Computed values

DFT (r2SCAN) run on ZnSn3Nb2O9 [Cm] finished: magnetization M = 0.0 μB per atom
DFT (r2SCAN) run on Ba5W2N7 [P-1] finished: magnetization M = 0.0 μB per atom
r2SCAN+rVV10 run on RbTcH2Br8 [C2/m] finished: magnetization M = 0.2 μB per atom
r2SCAN-L run on Cr3Si [Fm-3m], [001] axis strained uniaxially by -1.6% (remark: doubtful) finished: magnetization M = 0.5 μB per atom
DFT (r2SCAN) run on MnGa3As4 [P-43m] finished: magnetization M = 0.5 μB per atom
DFT (r2SCAN) run on spinel ZnCr2S4 [Fd-3m] finished: magnetization M = 0.9 μB per atom; vs measured: saturation moment per atom = 0.8571 μB (single crystal, in a saturating field, 1.5 K, pulsed-field magnetisation)
DFT (r2SCAN) run on SnGe3O8 [P3_221] finished: magnetization M = 0.0 μB per atom
DFT (r2SCAN) run on NiZnBi [F-43m] finished: magnetization M = 0.0 μB per atom
DFT (r2SCAN) run on BeGa2O4 [P21/m] finished: magnetization M = 0.0 μB per atom
r2SCAN+rVV10 run on CoRh2Te6 [C2/m] finished: magnetization M = 0.0 μB per atom
DFT (r2SCAN) run on Ta2Mo2O11 [C2/m] finished: magnetization M = 0.0 μB per atom
r2SCAN+U run on FeV(P2O7)2 [P1] finished: magnetization M = 0.0 μB per atom
DFT (r2SCAN) run on Ba3GaO5 [I4/mcm] finished: magnetization M = 0.1 μB per atom
r2SCAN+rVV10 run on GaCr4Te8 [F-43m] finished: magnetization M = 0.9 μB per atom
DFT-PBEsol run on La7Ni3 [P6_3mc] finished: magnetization M = 0.0 μB per atom
PBEsol+SOC run on MnFe5Al6 [P4/mmm], [110]–[001] shear strain: +2.25% finished: magnetization M = 0.4 μB per atom
r2SCAN+U+rVV10 run on CuMn3I8 [C2/m] finished: magnetization M = 1.2 μB per atom
r2SCAN+rVV10 run on C10H12CuN4O6S2 [P-1] finished: magnetization M = 0.0 μB per atom
r2SCAN+U run on MnAl2O4 [Imma] finished: magnetization M = 0.0 μB per atom
hybrid DFT (HSE06) run on BaLaTi2O5N [Pmc2_1] finished: magnetization M = 0.0 μB per atom
r2SCAN+U run on γ-NaFeO2 finished: magnetization M = 0.0 μB per atom; vs measured: NaFeO2 (R-3m): saturation moment per atom = 1.25 μB (in a saturating field, pulsed-field magnetization to 25 T)
r2SCAN+D4 run on Zr2GeAsTe2 [P-4m2] finished: magnetization M = 0.0 μB per atom
DFT (r2SCAN) run on LaNbC2 [Pnma] finished: magnetization M = 0.0 μB per atom
HISS run on MgMn2Au3 [P4/mmm] (remark: not the ground state) finished: magnetization M = 1.5 μB per atom
DFT (r2SCAN) run on Ti3RhN [Cmcm] finished: magnetization M = 0.0 μB per atom
DFT (r2SCAN) run on Mn2InMo3Se8 [R-3m] (remark: the magnetic order is undecided) finished: magnetization M = 0.5 μB per atom
DFT (r2SCAN) run on KCuMnS3 [P2_1/m] finished: magnetization M = 0.0 μB per atom
DFT (r2SCAN) run on Li5Cu3O6 [P1] finished: magnetization M = 0.0 μB per atom
DFT-PBEsol run on FePdNi6 [P-6m2] finished: magnetization M = 0.9 μB per atom
DFT (r2SCAN) run on Zr3Au2Zn4 [C2/m] finished: magnetization M = 0.0 μB per atom
DFT (r2SCAN) run on B1 CaPo finished: magnetization M = 0.0 μB per atom
r2SCAN+U run on Bi2NiHfO6 [P2_1/c] finished: magnetization M = 0.0 μB per atom